SevenNet-0 (machine-learned potential) predicts that monoclinic HfAu₄Ag [No. 12] has a bulk modulus of 121 GPa.
r²SCAN+rVV10 gives tetragonal La₄BiSb₂ [No. 122] a total spin magnetic moment with spin-orbit coupling of 1.28 μB per formula unit.
PET-MAD-S 1.6 (machine-learned potential) gives LaAgN [P4/nmm] (remark: without LO-TO splitting) a highest optical phonon frequency at Γ of 386 cm^-1.
HSE gives zinc-blende ZnSe [F-43m] a volume per atom of 23.2 Å³/atom. When it is measured, the volume is 22.55 Å³/atom (diffraction).
r²SCAN predicts that rhombohedral ScZr₂Ru₄Ga [No. 166] has a worst-axis ρ_0λ of 15.3 ×10⁻¹⁶ Ω m².
r²SCAN with hybrid band edges gives Mg₂Sc₂O₅/4H-SiC (remark: a learned potential made the glass) a ΔE_v (hole barrier) of 2.167 eV.
r²SCAN+U predicts that tetragonal NpCl₄ [No. 141] has a mean Bader charge on neptunium atoms of 2.39 e and a mean Bader charge on chlorine atoms of -0.60 e.
HSE gives RbCoAsF6 [P1] a magnitude of the largest Co magnetic moment within atomic spheres of 2.58 μB.